ThNi₂B₂C (I4/mmm, tetragonal) was studied in r²SCAN, where its formation energy relative to the convex hull equals 0.0 meV atom⁻¹, its crystal binding energy relative to isolated atoms equals 6.39 eV atom⁻¹, its D(E_F) equals 0.54 per eV per atom, its γ_bare equals 7.62 mJ/(mol K²), its density equals 9.26 g/cc and its ΔE_f with SOC equals -0.512 eV atom⁻¹.
Within r²SCAN, Zr₃Pd₂Al₄ (C2/m, monoclinic) is found to have a formation energy relative to the convex hull of 93 meV atom⁻¹, a crystal binding energy relative to isolated atoms of 5.08 eV atom⁻¹, a D(E_F) of 0.67 per eV per atom, a γ_bare of 14.13 mJ/(mol K²) and a density of 6.17 g/cc.
Within r²SCAN, Th₂ScNi₂ (P4/mbm, tetragonal) is found to have a formation energy relative to the convex hull of 0.0 meV atom⁻¹, a crystal binding energy relative to isolated atoms of 5.40 eV atom⁻¹, a D(E_F) of 0.80 per eV per atom, a γ_bare of 9.45 mJ/(mol K²), a density of 9.69 g/cc and a ΔE_f with SOC of -0.390 eV atom⁻¹.
Within r²SCAN, Hf₂AuZn₆ (P3̄m1, trigonal) is found to have a formation energy relative to the convex hull of 84 meV atom⁻¹, a crystal binding energy relative to isolated atoms of 2.98 eV atom⁻¹, a D(E_F) of 0.54 per eV per atom, a γ_bare of 11.52 mJ/(mol K²), a density of 10.86 g/cc and a ΔE_f with SOC of -0.207 eV atom⁻¹.
La₂CoSe (Cmcm, orthorhombic) was studied in r²SCAN+rVV10, where its formation energy relative to the convex hull equals 98 meV atom⁻¹, its crystal binding energy relative to isolated atoms equals 5.10 eV atom⁻¹, its D(E_F) equals 0.38 per eV per atom, its γ_bare equals 3.64 mJ/(mol K²) and its density equals 6.33 g/cc.
Within r²SCAN, Ba₆Ag₂In (Immm, orthorhombic) is found to have a formation energy relative to the convex hull of 12 meV atom⁻¹, a crystal binding energy relative to isolated atoms of 2.52 eV atom⁻¹, a D(E_F) of 0.75 per eV per atom, a γ_bare of 15.93 mJ/(mol K²) and a density of 4.79 g/cc.
Within r²SCAN, ScZr₂Ga (P4/mmm, tetragonal) is found to have a formation energy relative to the convex hull of 83 meV atom⁻¹, a crystal binding energy relative to isolated atoms of 4.89 eV atom⁻¹, a D(E_F) of 0.97 per eV per atom, a γ_bare of 9.16 mJ/(mol K²) and a density of 6.03 g/cc.
HfTiP₂ (P3̄m1, trigonal) was studied in r²SCAN, where its formation energy relative to the convex hull equals 9 meV atom⁻¹, its crystal binding energy relative to isolated atoms equals 5.82 eV atom⁻¹, its D(E_F) equals 0.32 per eV per atom, its γ_bare equals 3.00 mJ/(mol K²), its density equals 7.14 g/cc and its ΔE_f with SOC equals -1.365 eV atom⁻¹.
Within r²SCAN, YAu₂Si₂ (I4/mmm, tetragonal) is found to have a formation energy relative to the convex hull of 7 meV atom⁻¹, a crystal binding energy relative to isolated atoms of 4.66 eV atom⁻¹, a D(E_F) of 0.23 per eV per atom, a γ_bare of 2.75 mJ/(mol K²), a density of 9.74 g/cc and a ΔE_f with SOC of -0.619 eV atom⁻¹.
Within r²SCAN, Sc₄InSnN (Cmcm, orthorhombic) is found to have a formation energy relative to the convex hull of 40 meV atom⁻¹, a crystal binding energy relative to isolated atoms of 4.87 eV atom⁻¹, a D(E_F) of 0.10 per eV per atom, a γ_bare of 1.68 mJ/(mol K²), a density of 4.94 g/cc and a ΔE_f with SOC of -1.075 eV atom⁻¹.
Within r²SCAN, potassium (K) (Cmcm, orthorhombic) is found to have a formation energy relative to the convex hull of 0.0 meV atom⁻¹, a crystal binding energy relative to isolated atoms of 0.85 eV atom⁻¹, a D(E_F) of 0.74 per eV per atom, a γ_bare of 1.75 mJ/(mol K²) and a density of 0.85 g/cc. In the lab, K (Im-3m) shows a cohesive energy of 0.93 eV per atom (heat of atomization) and a Sommerfeld coefficient of 2.08 mJ/(mol K²) (from the heat capacity). In the lab, K (cubic, Im-3m) shows a density of 862 kg/m³ (298 K).
LaNi₂PtB (Imma, orthorhombic) was studied in r²SCAN, where its formation energy relative to the convex hull equals 43 meV atom⁻¹, its crystal binding energy relative to isolated atoms equals 5.69 eV atom⁻¹, its D(E_F) equals 0.51 per eV per atom, its γ_bare equals 6.05 mJ/(mol K²), its density equals 9.80 g/cc and its ΔE_f with SOC equals -0.666 eV atom⁻¹.
Within r²SCAN, Hf₂Ga₃ (Fdd2, orthorhombic) is found to have a formation energy relative to the convex hull of 0.0 meV atom⁻¹, a crystal binding energy relative to isolated atoms of 4.81 eV atom⁻¹, a D(E_F) of 0.42 per eV per atom, a γ_bare of 4.95 mJ/(mol K²), a density of 10.83 g/cc and a ΔE_f with SOC of -0.561 eV atom⁻¹.
Within r²SCAN, Y₂MgIr (P4/mmm, tetragonal) is found to have a formation energy relative to the convex hull of 73 meV atom⁻¹, a crystal binding energy relative to isolated atoms of 4.79 eV atom⁻¹, a D(E_F) of 0.67 per eV per atom, a γ_bare of 6.32 mJ/(mol K²), a density of 6.82 g/cc and a ΔE_f with SOC of -0.506 eV atom⁻¹.
CaLaIr₄Ga₄ (P4/mmm, tetragonal) was studied in r²SCAN, where its formation energy relative to the convex hull equals 8 meV atom⁻¹, its crystal binding energy relative to isolated atoms equals 5.32 eV atom⁻¹, its D(E_F) equals 0.53 per eV per atom, its γ_bare equals 12.4 mJ/(mol K²), its density equals 11.01 g/cc and its ΔE_f with SOC equals -0.716 eV atom⁻¹.
Within r²SCAN, TaNbCrFe (F-43m) is found to have a formation energy relative to the convex hull of 110 meV atom⁻¹, a crystal binding energy relative to isolated atoms of 5.57 eV atom⁻¹, a D(E_F) of 0.39 per eV per atom, a γ_bare of 3.64 mJ/(mol K²), a density of 11.02 g/cc and a ΔE_f with SOC of 0.058 eV atom⁻¹.
Within r²SCAN, rock-salt zirconium carbide (ZrC) is found to have a formation energy relative to the convex hull of 0.0 meV atom⁻¹, a crystal binding energy relative to isolated atoms of 7.65 eV atom⁻¹, a D(E_F) of 0.13 per eV per atom, a γ_bare of 0.60 mJ/(mol K²) and a density of 6.56 g/cc. Experimentally, it has a cohesive energy of 1530 kJ/mol, or 7.929 eV per atom (B1), a Sommerfeld coefficient of 0.75 mJ/(mol K²) (B1 (NaCl type)) and a density of 6.46 g/cm³ (fcc).
Within r²SCAN, Ta₂Mo (P4/mmm, tetragonal) is found to have a formation energy relative to the convex hull of 19 meV atom⁻¹, a crystal binding energy relative to isolated atoms of 7.32 eV atom⁻¹, a D(E_F) of 0.86 per eV per atom, a γ_bare of 6.06 mJ/(mol K²), a density of 14.8 g/cc and a ΔE_f with SOC of -0.147 eV atom⁻¹.
TmTl (Pm3̄m, cubic) was studied in r²SCAN (remark: 4f levels left out), where its formation energy relative to the convex hull equals 23 meV atom⁻¹, its D(E_F) equals 0.72 per eV per atom, its γ_bare equals 3.42 mJ/(mol K²), its density equals 11.97 g/cc and its ΔE_f with SOC equals -0.438 eV atom⁻¹.
Within r²SCAN, Sr₂Au₇In₂ (C2/m, monoclinic) is found to have a formation energy relative to the convex hull of 59 meV atom⁻¹, a crystal binding energy relative to isolated atoms of 3.45 eV atom⁻¹, a D(E_F) of 0.32 per eV per atom, a γ_bare of 8.4 mJ/(mol K²), a density of 11.76 g/cc and a ΔE_f with SOC of -0.507 eV atom⁻¹.
Within r²SCAN, TaNb5Mo6 (Immm) is found to have a formation energy relative to the convex hull of 1 meV atom⁻¹, a crystal binding energy relative to isolated atoms of 6.30 eV atom⁻¹, a D(E_F) of 0.56 per eV per atom, a γ_bare of 16.0 mJ/(mol K²), a density of 10.14 g/cc and a ΔE_f with SOC of -0.143 eV atom⁻¹.
Within r²SCAN, YbZn₂(PO₄)₂ (P1̄, triclinic) is found to have a formation energy relative to the convex hull of 33 meV atom⁻¹, a crystal binding energy relative to isolated atoms of 5.11 eV atom⁻¹, a D(E_F) of 0.31 per eV per atom, a γ_bare of 9.5 mJ/(mol K²), a density of 4.94 g/cc and a ΔE_f with SOC of -2.452 eV atom⁻¹.
Within r²SCAN+rVV10, K₈BaTe₆ (I4̄2m, tetragonal) is found to have a formation energy relative to the convex hull of 21 meV atom⁻¹, a crystal binding energy relative to isolated atoms of 2.91 eV atom⁻¹, a D(E_F) of 0.30 per eV per atom, a γ_bare of 10.5 mJ/(mol K²), a density of 3.52 g/cc and a ΔE_f with SOC of -1.265 eV atom⁻¹.
BaNi₂Sn₂ (P4/nmm, tetragonal) was studied in r²SCAN, where its formation energy relative to the convex hull equals 86 meV atom⁻¹, its crystal binding energy relative to isolated atoms equals 3.93 eV atom⁻¹, its D(E_F) equals 0.67 per eV per atom, its γ_bare equals 7.95 mJ/(mol K²), its density equals 7.37 g/cc and its ΔE_f with SOC equals -0.361 eV atom⁻¹.
Within r²SCAN, Sc₆PtTe₂ (P6̄2m, hexagonal) is found to have a formation energy relative to the convex hull of 15 meV atom⁻¹, a crystal binding energy relative to isolated atoms of 4.78 eV atom⁻¹, a D(E_F) of 1.07 per eV per atom, a γ_bare of 22.77 mJ/(mol K²), a density of 5.98 g/cc and a ΔE_f with SOC of -0.953 eV atom⁻¹.
Within r²SCAN, W₂CoPt₈ (C2/m, monoclinic) is found to have a formation energy relative to the convex hull of 63 meV atom⁻¹, a crystal binding energy relative to isolated atoms of 6.21 eV atom⁻¹, a D(E_F) of 0.74 per eV per atom, a γ_bare of 19.2 mJ/(mol K²), a density of 19.95 g/cc and a ΔE_f with SOC of -0.179 eV atom⁻¹.
Within r²SCAN, FePd4Cu (Cmmm) is found to have a formation energy relative to the convex hull of 0.0 meV atom⁻¹, a crystal binding energy relative to isolated atoms of 4.32 eV atom⁻¹, a D(E_F) of 0.49 per eV per atom, a γ_bare of 6.96 mJ/(mol K²) and a density of 10.78 g/cc.
ScTi₄Fe₅ (P4/mmm, tetragonal) was studied in r²SCAN, where its formation energy relative to the convex hull equals 59 meV atom⁻¹, its crystal binding energy relative to isolated atoms equals 4.76 eV atom⁻¹, its D(E_F) equals 0.21 per eV per atom, its γ_bare equals 4.9 mJ/(mol K²) and its density equals 6.55 g/cc.
Within r²SCAN, CaInIrO6 (P-31c) is found to have a formation energy relative to the convex hull of 120 meV atom⁻¹, a crystal binding energy relative to isolated atoms of 4.68 eV atom⁻¹, a D(E_F) of 0.37 per eV per atom, a γ_bare of 7.74 mJ/(mol K²), a density of 6.11 g/cc and a ΔE_f with SOC of -1.504 eV atom⁻¹.
Within r²SCAN, CaY₂GeC (P4/mmm, tetragonal) is found to have a formation energy relative to the convex hull of 86 meV atom⁻¹, a crystal binding energy relative to isolated atoms of 4.94 eV atom⁻¹, a D(E_F) of 0.07 per eV per atom, a γ_bare of 0.85 mJ/(mol K²) and a density of 4.44 g/cc.
Ta₄NbGe₃ (I4/mcm, tetragonal) was studied in r²SCAN, where its formation energy relative to the convex hull equals 29 meV atom⁻¹, its crystal binding energy relative to isolated atoms equals 6.65 eV atom⁻¹, its D(E_F) equals 0.42 per eV per atom, its γ_bare equals 8.00 mJ/(mol K²), its density equals 13.03 g/cc and its ΔE_f with SOC equals -0.428 eV atom⁻¹.
Ba₂Au₃Bi₅ (Ibam, orthorhombic) was studied in r²SCAN+rVV10, where its formation energy relative to the convex hull equals 74 meV atom⁻¹, its crystal binding energy relative to isolated atoms equals 3.35 eV atom⁻¹, its D(E_F) equals 0.47 per eV per atom, its γ_bare equals 11.1 mJ/(mol K²), its density equals 10.31 g/cc and its ΔE_f with SOC equals -0.477 eV atom⁻¹.